First-principles data

Compound; Space group; Case; experiment; Method; Remark; Result
spodumene (LiAlSi2O6); -; -; -; HSE06; -; "elastic constant C33 279 GPa; elastic constant C44 102 GPa; elastic constant C66 78.8 GPa"
LaCuOTe (lanthanum copper oxytelluride); P4/nmm, no. 129; (001)-oriented surface, terminated by a half layer of Cu over Te; -; r2SCAN; -; "energy of the lowest unoccupied surface state below the CBM 0.53 eV; direction-averaged surface stress (tensile positive) -1.2 N/m"
TiNb3S8; P-3m1, no. 164; -3% biaxial (0001) strain at constant perpendicular cell length; -; GFN1-xTB (tight binding); doubtful: it relaxed to a cell whose proportions differ from the given one's by over 8%; "electronic DOS in a window of about ±0.4 eV centered on the Fermi energy 0.915 states/eV per atom; strain energy 12.02 meV atom⁻¹; average in-plane stress (tensile positive) -4.816 GPa"
LuDyO4; Cm; -; -; PBEsol; -; average of the 7 shortest interatomic distances from the Dy site 2.309 Å
Pt2AgGa; P4/mmm, no. 123; -; -; r2SCAN; -; electrical resistivity at 300 K 3.8 μΩ cm
AuInGa4; C2/m, no. 12; -; -; r2SCAN; -; "reflectance at 450 nm 82 %; reflectance at 550 nm 81 %; reflectance at 633 nm 83 %; reflectance at 650 nm 83 %"
ScNiRhIr; Pmmm, no. 47; -; -; r2SCAN; -; "λ_dip (reflectance) 600 nm; R_min at the reflectivity dip 55 %"
Cs2TlInI4; P2/m, no. 10; -; -; LDA; -; lowest Γ-point phonon frequency excluding acoustic modes (imaginary reported as negative) 10.87 cm^-1
Ba3CrNb2O9; P-3m1, no. 164; temp. 600 K; -; r2SCAN+U; "metallic, and in good metals electrons carry most of the heat; the lattice part leaves out scattering by electrons, so may be too high"; "phononic part of the thermal conductivity 4.6 W/m·K; isotopically pure lattice thermal conductivity 4.6 W/m·K; lattice thermal conductivity κ_L for 100 nm grains 3.4 W/m·K; lattice thermal diffusivity 1.6 mm²/s; volumetric heat capacity at constant volume 2.94 MJ/(m³ K); heat-capacity-weighted anharmonic linewidth (% of frequency) 3.6"
wurtzite indium monophosphide; P6_3mc, no. 186; -; "InP (P63mc): a = 4.142, c = 6.801 Å (nanostructure, X-ray diffraction); InP (cubic, F-43m): density 4.79 g/cm³"; r2SCAN; -; "lattice parameter along the a axis 4.168 Å; c-axis lattice parameter 6.843 Å; density 4.704 g/cm³; average nearest-neighbour interatomic distance 2.555 Å; shortest P–neighbor distance in the first coordination shell 2.555 Å; distance from P to its farthest first-shell neighbor 2.563 Å"
BaUZrO6; P-31c, no. 163; -; -; r2SCAN; -; "5p orbital population per Ba atom (occupied states) 5.9; occupied Ba 5p band center relative to the valence band maximum -10.16 eV; 6d orbital population per U atom (occupied states) 1.7; occupied U 6d band center relative to the valence band maximum -3.00 eV; 5f orbital population per U atom (occupied states) 2.4; occupied U 5f band center relative to the valence band maximum -1.59 eV"
BaFeF6; I4/mmm, no. 139; -; -; r2SCAN+U shifted to the HSE06 gap; -; "calculated absorption onset energy minus bandgap 0.21 eV; threshold energy for direct absorption of 10 per micrometer 2.14 eV; direct contribution to the absorption coefficient at 589 nm 7.6 per μm; ideal PCE at 0.5 μm absorber thickness (direct transitions only) 12.7 %"
V2OH2F2; C2/c, no. 15; -; -; r2SCAN; -; atomic volume 10.9 Å3/atom
Ca6Pt5; Immm; -; -; r2SCAN; -; "N(E_F) including spin-orbit coupling 0.32 per eV per atom; cohesive energy including spin-orbit coupling 4.32 eV atom⁻¹"
MgAs2 (110) surface; I4_122, no. 98; -; -; r2SCAN; -; surface energy σ 0.62 J/m^2
Mn3Pd12Pt; P4/mmm, no. 123; -; -; r2SCAN; -; bandgap calculated with spin–orbit coupling (SOC) 0.00 eV
LiGaC4N4; P-43m; -; -; PBEsol; -; static ε_r 2.9
SrTaO2N; Ima2; -; -; r2SCAN shifted to the HSE06 gap; -; "calculated absorption onset energy minus bandgap 0.01 eV; threshold energy for direct absorption of 10 per micrometer 2.97 eV; ideal PCE at 0.5 μm absorber thickness (direct transitions only) 25.7 %"
C25H32N2O7; P1, no. 1; -; -; r2SCAN+rVV10 shifted to the HSE06 gap; -; "static refractive index n(0) 1.64; high-frequency dielectric constant 2.67; index of refraction at 589 nm 1.66; long-wavelength birefringence 0.080; birefringence value (Δn) at λ = 589 nm 0.087; Abbe no. 40"
BaSrPdO3; Imm2, no. 44; -; -; r2SCAN; -; "refractive index n_a (E ∥ a) 2.109; n (E ∥ b) 2.521; n (E ∥ c) 2.317"
TiRhBi; F-43m; -; -; LDA; -; "hole eff. mass (directional harmonic avg.) 0.620 mₑ; G_Hill 45.37 GPa; polycrystalline Young's modulus (Hill) 123.6 GPa; elastic constant C11 213.1 GPa; elastic constant C12 117.1 GPa"
BaIrGeO6; P312, no. 149; -; -; MACE-MPA-0 (machine-learned potential); not the ground state; lowest Γ-point phonon frequency excluding acoustic modes (imaginary reported as negative) 76.39 cm^-1
MoFe3; Fm-3m; -; -; r2SCAN with spin–orbit coupling; -; spin magnetisation 1.56 T
CaAgAl; Pnma, no. 62; -; -; r2SCAN; -; heat of formation -0.34 eV atom⁻¹